Simulation summary

Crystal & Symmetry & System & Method & Atomic volume [Å³/atom] & observed \\
\hline
aluminum(III) oxide (Al2O3) & Cc & - & r²SCAN & 12.6 & Al2O3 (R-3c): volume 8.50 Å³/atom (diffraction) \\
O8Rb3TlV2 & P-3m1 & - & r²SCAN & 17.1 & - \\
CaLaB12 & Fm-3m & - & r²SCAN & 10.2 & - \\
ErFe6Ge2Sn4 & P6/mmm & - & r²SCAN & 16.4 & - \\
Li11TiP5 & Cm & - & r²SCAN & 15.3 & - \\
CdPb3SSe3 & Imm2 & +1% isotropic strain within the (001) plane & r2SCAN+rVV10 & 27.3 & - \\
ordered CdS0.25Se0.5Te0.25 & Amm2 & pressure: 4 GPa & PET-OMAD-S (machine-learned potential) & 26.8 & - \\
S5Y6Zn & C2/m & - & r²SCAN & 21.8 & - \\
SnTa8 & P-3m1 & - & r²SCAN & 18.3 & - \\
Pb4(CO3)Br6·H2O & P21/m & - & r2SCAN+rVV10 & 20.8 & - \\
scheelite-type zirconium orthogermanate & - & +0.75% isotropic strain within the (001) plane & PET-MAD-S 1.6 (machine-learned potential) & 10.6 & unstrained ZrGeO4 (I41/a): volume 10.41 Å³/atom (diffraction) \\
CaAl2S4 & R-3m & - & PET-OMAD-S+D3(BJ) (machine-learned potential) & 21.0 & - \\